DFT results

Compound  Symmetry  System  experiment  Functional  Result
BaGa(BO3)F2  P63/m  O on F's site, in the growth that favours it most  -  r²SCAN with HSE06 band edges  defect formation enthalpy with the Fermi energy at midgap 0.86 eV
SiN2  Pa-3  (001) surface, 8.9 Å film  -  GGA-PBEsol  surface electron affinity 2.57 eV
PtTi3S8  #166  conduction electrons  -  HSE06+SOC  maximum S²σ/τ at 300 K 20 ×10¹⁰ W/(m K² s); maximum S²σ/τ at 600 K 56 ×10¹⁰ W/(m K² s); maximum S²σ/τ at 900 K 87 ×10¹⁰ W/(m K² s)
alpha-ThSi2-type LaSi2  I41/amd  -  band gap 0 eV (a metal, no gap)  HSEsol  calculated VBM–CBM gap 0.00 eV